DFT results

Crystal; Symmetry; Case; Functional; Remark; Result; experimental value
Sr3InAlSi2; Imm2; -; r2SCAN; -; "Si 3p electron count per atom (filled states) 3.7; silicon 3p band centre (filled states only, Fermi level at zero) -1.99 eV"; -
HgBeSe2; Pna2_1; -; HSE06; -; "high-frequency relative permittivity 7.24; refractive index (RI) 2.69; n_max − n_min 0.119; normal-incidence reflectance below the band gap 0.210; electronic polarisability 14.4 Å³ per formula unit"; -
TlSb3S5; P2_1/c; -; r2SCAN+rVV10; -; "lowest optical phonon frequency at Γ 26 cm-1; highest zone-centre vibrational frequency including the LO shift 352 cm-1; Δn(0) 4.22; wavenumber of the lowest infrared-active vibration 31 cm-1"; -
ZrPd9Au2; P4/mmm; -; r2SCAN; -; "CIELAB lightness 80; color coordinate a* -1; yellowness (b*) 2; C* value in CIELAB color space 2"; -
Mn2TaAl; P4/mmm; -; r2SCAN + SOC; -; Ta orbital magnetic moment (spin quantization axis along a) -0.055 μB; -
BaTaNS2; P4mm; -; r2SCAN+rVV10; -; "shear modulus 47 GPa; Young's modulus 118 GPa"; -
CuCd(SeO3)2; P21/c; -; PBE+D3; -; Cu spin moment 0.60 μB; -
Na2Sc2MoO6; C2/m; -; r2SCAN+U; -; enthalpy of formation -2.84 eV atom⁻¹; -
Ba2RhPd3Sn4; P-4m2; -; r2SCAN; -; density of states at the Fermi level 0.57 per eV per atom; -
Rh2Ir7HgSn8Bi2(0001) surface; R-3m; another cut of the same face; r2SCAN; -; specific surface energy 0.35 J m-2; -
niobium diantimonide; C2/m; 121Sb Mössbauer spectroscopy; r2SCAN; -; average Mössbauer isomer shift (IS) referenced to InSb 0.13 mm/s; -
Mg2HfZrN4; P2/m; holes; r2SCAN + SOC; -; "absolute Seebeck coefficient S(T = 600 K) at doping level N = 1e+18 cm⁻³ 709 uV/K; absolute Seebeck coefficient S(T = 600 K) at doping level N = 1e+19 cm⁻³ 511 uV/K; absolute Seebeck coefficient S(T = 600 K) at doping level N = 1e+20 cm⁻³ 316 uV/K; absolute Seebeck coefficient S(T = 600 K) at doping level N = 1e+21 cm⁻³ 139 uV/K"; -
RbMg4Bi2As; P4/mmm; -; r2SCAN+rVV10; -; "density of states effective mass for electrons 0.23 m₀; effective conduction band density of states (300 K) 2.8e+18 per cm³; energy separation to the next conduction band 0.37 eV; hole effective mass m_h* 0.41 m₀; valence-band density-of-states effective mass 1.3 m₀; hole effective density of states (Nv) at 300 K 3.7e+19 per cm³"; -
LiZn2ScSe4; I-42m; -; optB88-vdW; -; orientationally averaged effective hole mass (harmonic average) 1.075 m₀; -
NbCu; Cmcm; -; HISS+SOC; -; calculated bandgap energy 0.00 eV; -
altaite (lead telluride); -; -; revPBE; -; "elastic stiffness constant C33 94.0 GPa; elastic stiffness constant C44 13.8 GPa; elastic stiffness constant C66 13.8 GPa"; C44 = 13.43 GPa (altaite, 298 K)
PtCoO2 (0001) with an Ag (111) overlayer; -; -; r2SCAN+rVV10; -; "separation work 4.04 J m-2; minimum interfacial distance 2.82 Å; work function difference (Ag minus PtCoO2) -0.676 eV"; -
scandium thiophosphate; P-1; -; r2SCAN+rVV10; -; "mass density 2.45 g/cm3; cohesion energy 4.42 eV atom⁻¹"; -
Na2CuHgBr6; P1; -; r2SCAN+rVV10; -; electron effective mass 13.00 m₀; -
HoAs (100)/tetragonal HfO2 (001); -; -; r2SCAN+rVV10 with HSE06 band edges; "this method failed a lab check: a barrier's change between two metals on one substrate; 4f levels left out"; "E_c − E_F at the interface 1.24 eV; E_F − E_v at the interface 5.07 eV"; -
MgCd2HgTe4; Pm; -; PBE0; -; calculated bandgap energy 1.92 eV; -
Pnma HfSi(110) on Fm-3m MnSe(100); -; -; r2SCAN+rVV10; -; "minimum interfacial distance 2.44 Å; interface dipole 0.31 eV"; -
Y4NiS3; P2/c; (111) surface, no spin; r2SCAN; -; specific surface energy 1.03 J m-2; -
BaSbSe2F; P-1; conduction-band electrons; HSE06 + SOC; -; "absolute Seebeck coefficient S(T = 300 K) at doping level N = 1e+18 cm⁻³ -479 uV/K; absolute Seebeck coefficient S(T = 300 K) at doping level N = 1e+19 cm⁻³ -281 uV/K; absolute Seebeck coefficient S(T = 300 K) at doping level N = 1e+20 cm⁻³ -98 uV/K; absolute Seebeck coefficient S(T = 300 K) at doping level N = 1e+21 cm⁻³ -43 uV/K"; -
zinc tin arsenide; R3m; -; r2SCAN+rVV10; -; "F_vib(50 K) 28 meV/atom; F_vib(100 K) 23 meV/atom; F_vib(298 K) -33 meV/atom; F_vib(600 K) -177 meV/atom; F_vib(1000 K) -429 meV/atom"; -
Zr6PtO; P-1; -; r2SCAN; -; "DOS at the Fermi level (SOC included) 0.90 per eV per atom; cohesive energy per atom with spin-orbit coupling (SOC) 6.16 eV atom⁻¹"; -
SiC3H9Cl; P2_1/m; -; r2SCAN+rVV10; -; mean energy of the filled chlorine 3p states measured from the valence band edge -1.39 eV; -
Ag(NH3)CN; Pbcm; -; r2SCAN+rVV10; -; "rate of change of the band gap with pressure -116 meV/GPa; calculated band gap volume deformation potential 2.31 eV; calculated dE_g^dir/d ln V 3.91 eV; bulk modulus (K) 19.9 GPa"; -
BaCuSF; P4/nmm; -; revPBE+D3; -; "lattice constant a 4.053 Å; lattice parameter c 9.029 Å"; a = 4.123, c = 9.033 Å
CaCu2Si2; I4/mmm; -; r2SCAN; -; "N_3d(E_F) of Ca in states/(eV·Ca atom) 0.24; N_3d(E_F) of Cu in states/(eV·Cu atom) 0.12; N_3p(E_F) of Si in states/(eV·Si atom) 0.36"; -
ZrNbAl6(101) surface; P4/mmm; -; r2SCAN+rVV10; -; specific surface energy 2.00 J m-2; -
YTiSbO6; P312; -; r2SCAN; -; "F_vib(50 K) 70 meV/atom; F_vib(100 K) 69 meV/atom; F_vib(200 K) 61 meV/atom; F_vib(298 K) 46 meV/atom; F_vib(600 K) -34 meV/atom; F_vib(1000 K) -196 meV/atom"; -